Compound	Space group	System	Method	Result	experiment
YGaN2	P3m1	-	MACE-MPA-0 (machine-learned potential)	isotropic shear modulus μ (Hill approximation) 35.27 GPa; VRH-averaged elastic modulus E 94.29 GPa; C11 136.8 GPa; C12 70.24 GPa; C13 78.00 GPa; C33 139.6 GPa	-
TiTaC2	R-3m	-	DFT (LDA)	N(E) within ~0.2 eV of EF 0.287 states/eV per atom; ⟨vF⟩ 6.857 10⁵ m/s	-
Li5SbS	I4_1md	-	r2SCAN+rVV10	cell volume per atom 17 Å^3/atom	-
Y2Al2GeSi	C2/m	(100)-plane biaxial strain: +3%, cell clamped out of plane	DFT (PBE)	average nearest-neighbor distance ⟨dNN⟩ 2.834 angstrom; shortest Si–X distance (X in the first shell) 2.729 angstrom; longest Si bond length in the first coordination shell 3.106 angstrom	-
CuMnF4	P21/c	-	PBE+U	theoretical density 4.05 g/cc	-
BiMg2AlO6	R3	-	DFT (r2SCAN)	cell volume per atom 11 Å^3/atom	-
WMoRu6	P-6m2	-1% biaxial strain in the (0001) plane	PET-OMat-S (machine-learned potential)	cell volume per atom 14 Å^3/atom	-
Ti2CrC2N	P-3m1	-	DFT (r2SCAN)	largest atomic magnetic moment 1.82 μ_B; net magnetization 0.00 T; min(E_non-FM) − EFM -154 meV per magnetic atom	-
1T-HfSe2	P-3m1	sheet, 4 layers	optB88-vdW	cleaving energy 0.4 J m-2	-
Ba2YO3Cl	P4/nmm	-	DFT (r2SCAN)	theoretical density 5.17 g/cc; energy above the lowest-energy combination of other phases -15 meV atom⁻¹; crystal binding energy relative to isolated atoms 5.83 eV/atom	-
Ba2SrW2O9	P-1	-	DFT (PBEsol)	theoretical density 6.59 g/cc	-
Li2TiO3	C2/c	-	DD-r2SCANH	computed bandgap 4.8 eV	-
Na9Sn4	P6_3/mmc	-	DFT (r2SCAN)	rms Fermi velocity 5.17 10⁵ m/s; ωp,mid/ωp,min 2.3	-
CaTh6Pt3	P6_3mc	non-spin-polarized	DFT (r2SCAN)	theoretical density 11.63 g/cc; crystal binding energy relative to isolated atoms 6.20 eV/atom; electronic density of states at the Fermi level N(EF) 1.074 per eV per atom	-
cubic barium difluoride	Fm-3m	-	DFT (PBEsol)	cell volume per atom 19 Å^3/atom	volume 19.86 Å³/atom (diffraction)
RbTiSe2	C2/c	-	DFT (r2SCAN)	computed min. direct gap 1.02 eV	-